Calculated properties

orthorhombic indium telluride (In<sub>2</sub>Te<sub>5</sub>) [Cmc2<sub>1</sub>]; r²SCAN+rVV10; average volume per atom 35.2 Å³ per atom [experimental value: In2Te5 (C2/c): volume 35.19 Å³/atom (diffraction)]
orthorhombic lead telluride (PbTe) [Cmcm]; PET-OMAD-S (machine-learned potential); average volume per atom 34.0 Å³ per atom [experimental value: PbTe (Fm-3m): volume 33.60 Å³/atom (diffraction)]
orthorhombic intermetallic Pd<sub>5</sub>Pt<sub>6</sub>Bi [Immm]; r²SCAN; average volume per atom 15.8 Å³ per atom
orthorhombic ordered Al<sub>0.8</sub>In<sub>0.2</sub>P<sub>0.4</sub>Sb<sub>0.6</sub> [Imm2], +1.5% uniaxial strain parallel to [001]; HSE; average volume per atom 26.6 Å³ per atom
TiIrRhIn [I-4m2], +1% biaxial strain in the (001) plane; optB88-vdW; average volume per atom 16.2 Å³ per atom
tetragonal calcium tin selenide (CaSnSe<sub>2</sub>) [I4<sub>1</sub>/amd]; r²SCAN+rVV10; average volume per atom 26.6 Å³ per atom
rhombohedral ordered In<sub>0.25</sub>Ga<sub>0.75</sub>Te<sub>0.5</sub>Se<sub>0.5</sub> [R3m], (0001) biaxial strain, ε = +1%; r²SCAN+D4; average volume per atom 29.1 Å³ per atom
orthorhombic calcium terbium copper selenide (CaTbCuSe<sub>3</sub>) [Cmcm]; r²SCAN; average volume per atom 23.4 Å³ per atom
orthorhombic Y<sub>2</sub>O<sub>5</sub>C [Ama2]; r²SCAN; average volume per atom 12.1 Å³ per atom
La2Au3Al4Ge [P-4m2], -3% uniaxial strain along [100]; GGA-PBEsol; average volume per atom 20.0 Å³ per atom
monoclinic Mg<sub>2</sub>Ca<sub>3</sub>As<sub>2</sub>S<sub>2</sub> [C2/m]; r²SCAN; average volume per atom 23.8 Å³ per atom
triclinic C<sub>30</sub>H<sub>28</sub>F<sub>4</sub>N<sub>12</sub>O<sub>6</sub> [P-1]; r²SCAN+rVV10; average volume per atom 9.9 Å³ per atom
hexagonal intermetallic ZrPdAl [P-62c]; r²SCAN; average volume per atom 17.7 Å³ per atom
triclinic C<sub>18</sub>H<sub>8</sub>BrCl<sub>2</sub>F<sub>3</sub>N<sub>4</sub> [P-1]; r²SCAN+rVV10; average volume per atom 12.0 Å³ per atom
monoclinic barium bismuth oxide (Ba<sub>8</sub>Bi<sub>4</sub>O<sub>17</sub>) [Cm]; r²SCAN; average volume per atom 18.0 Å³ per atom
Co2FeSbO6 [R3]; r²SCAN+U; average volume per atom 10.8 Å³ per atom
monoclinic gold chloride (AuCl<sub>3</sub>) [P2<sub>1</sub>/c], pressure: 2 GPa; rev-vdW-DF2; average volume per atom 23.4 Å³ per atom [experimental value: AuCl3 (P21/c) at ambient pressure: volume 26.81 Å³/atom (diffraction)]
hexagonal rhodium telluride (RhTe) [P6<sub>3</sub>/mmc]; r²SCAN+rVV10; average volume per atom 19.7 Å³ per atom [experimental value: volume 19.51 Å³/atom (diffraction)]
cubic lanthanum rhodium phosphide (La<sub>4</sub>Rh<sub>7</sub>P<sub>6</sub>) [Im-3m]; r²SCAN; average volume per atom 17.8 Å³ per atom
hexagonal intermetallic LaZrZn<sub>6</sub> [P-6m2]; MACE-MPA-0 (machine-learned potential); average volume per atom 18.7 Å³ per atom
C12H14Cl2Te [P-1]; r²SCAN+rVV10; average volume per atom 11.3 Å³ per atom
rhombohedral Ba<sub>3</sub>Sb<sub>2</sub>O<sub>8</sub> [R-3m]; MACE-MPA-0 (machine-learned potential); average volume per atom 18.2 Å³ per atom
triclinic C<sub>12</sub>H<sub>30</sub>N<sub>8</sub>O<sub>6</sub>Pt [P-1]; r²SCAN+rVV10; average volume per atom 8.2 Å³ per atom
tetragonal magnesium ruthenium arsenide (MgRuAs) [P4/nmm]; rMS-RPBEl; average volume per atom 17.2 Å³ per atom
parkerite-type Bi<sub>2</sub>Rh<sub>3</sub>S<sub>2</sub>; r²SCAN; average volume per atom 20.1 Å³ per atom
hexagonal hafnium tantalum arsenide (Hf<sub>13</sub>TaAs<sub>14</sub>) [P6<sub>3</sub>]; r²SCAN; average volume per atom 19.6 Å³ per atom
cubic potassium lead uranium oxide (K<sub>4</sub>PbU<sub>3</sub>O<sub>12</sub>) [Im-3m]; r²SCAN; average volume per atom 16.6 Å³ per atom
orthorhombic SnPb<sub>2</sub>SeTe<sub>2</sub> [Immm]; GGA-PBEsol; average volume per atom 31.1 Å³ per atom
orthorhombic lithium calcium antimonide (LiCaSb) [Pnma]; r²SCAN; average volume per atom 24.6 Å³ per atom
Ti3S2Se2Te2 [P3m1]; r²SCAN+D3(BJ); average volume per atom 22.7 Å³ per atom
trigonal yttrium fluoride (YF<sub>3</sub>) [P-3c1]; r²SCAN; average volume per atom 11.5 Å³ per atom [experimental value: YF3 (Pnma): volume 11.96 Å³/atom (diffraction)]
rhombohedral magnesium cobalt fluoride (MgCoF<sub>6</sub>) [R-3]; r²SCAN; average volume per atom 12.2 Å³ per atom